Calculated properties

Ta2Fe3Ge [No. 194]
functional: DFT-HSE06
theoretical band gap: 0.00 eV

Cd4MgHgSe4Te2 [No. 25], under 4.5 GPa
functional: DFT-HSE06
theoretical band gap: 1.32 eV

Ba2SnS3F2 [No. 62]
functional: DFT-HSE06
theoretical band gap: 3.46 eV
expt.: Ba2SnS3F2 (orthorhombic): band gap 3.21 eV (powder)

LiTiPt2 [No. 123]
functional: PBEsol+DMFT
theoretical band gap: 0.00 eV

Ta4W2Ru3 [P-3m1]
functional: DFT (LDA)
theoretical band gap: 0.00 eV

KIrAsO6 [No. 149]
functional: DFT-HSE06
theoretical band gap: 1.58 eV

Ba6Bi3Sb [No. 14]
functional: DFT-HSE06
theoretical band gap: 1.04 eV

gadolinium diiodide (GdI2) [No. 160]
functional: DFT-HSE06
theoretical band gap: 0.79 eV

ScInTe2 [R-3m]
functional: DFT-HSE06
theoretical band gap: 0.00 eV

scandium tantalate (ScTaO4) [No. 109]
functional: DFT-PBEsol
theoretical band gap: 3.22 eV

Pd3Pt2 [No. 139]
functional: DFT-HSE06
theoretical band gap: 0.00 eV

Sc6WO12 [No. 148], +1.8% shear deformation between [1-100] and [0001]
functional: TPSSh
theoretical band gap: 4.26 eV

CsHO [Pnma], (100) surface, 6.6 Å film
functional: DFT-PBEsol
theoretical band gap: 2.71 eV

MgZnSn [No. 216]
functional: DFT-r2SCAN
theoretical band gap: 0.00 eV

NiRh2Te4 [No. 227]
functional: DFT-r2SCAN
theoretical band gap: 0.00 eV

KAg9Al2 [No. 141]
functional: DFT-HSE06
theoretical band gap: 0.00 eV

CsYHgSe3 [Cmcm], +1.5% uniaxial strain along [010]
functional: GW (G0W0 from HSE06)
theoretical band gap: 2.76 eV
expt.: unstrained CsYHgSe3 (orthorhombic, Cmcm): band gap 2.54 eV (single crystal, (001) face, measured on (001) crystal face)

Y2Zn2Al [No. 127], (100) slab, t_film = 6.9 Å
functional: r2SCAN+rVV10
theoretical band gap: 0.00 eV

YSc2GaO [No. 123]
functional: DFT-HSE06
theoretical band gap: 0.00 eV

IrAsTe [No. 198], (001) slab, t_film = 12.3 Å
functional: DFT-HSE06
theoretical band gap: 0.85 eV

Sc2TiO5 [No. 36]
functional: DFT-HSE06
theoretical band gap: 5.05 eV

HgRhF6 [No. 148]
functional: mBEEF
theoretical band gap: 0.00 eV

WRh3 [No. 139]
functional: r2SCAN+SOC
theoretical band gap: 0.00 eV

Ca2IrInN [P4/mmm]
functional: DFT-HSE06
theoretical band gap: 0.00 eV

Zr2Cu2SnSiP2 [No. 115]
functional: DFT-PBEsol
theoretical band gap: 0.00 eV

Li2AgTaSeS3 [No. 8], Cm configuration, 50% heteroatomic pairs
functional: TM
theoretical band gap: 0.66 eV

Zn5Ga12O2N14 [No. 58]
functional: DFT-HSE06
theoretical band gap: 1.94 eV

zinc-blende mercuric telluride
functional: SOGGA11
remark: doubtful: so small a gap may close between the k-points
theoretical band gap: 0.03 eV
expt.: band gap 0 eV (a semimetal, at an unstated temperature)

LaCrAs2, (11-20) film, about 8 Å thick (on the ordered crystal's own axes), with Pr for the outermost La
functional: PBEsol+DMFT
remark: 4f levels left out
theoretical band gap: 0.00 eV

CuRuF5 [Imm2]
functional: DFT-HSE06
theoretical band gap: 0.21 eV

CuGaTeSe [No. 9]
functional: r2SCAN+rVV10
theoretical band gap: 0.67 eV
expt.: CuGaTeSe (I-42d): band gap 1.5 eV (film, optical transmittance and reflectance)

HoPdGe [No. 44]
functional: DFT-r2SCAN
remark: 4f levels left out
theoretical band gap: 0.00 eV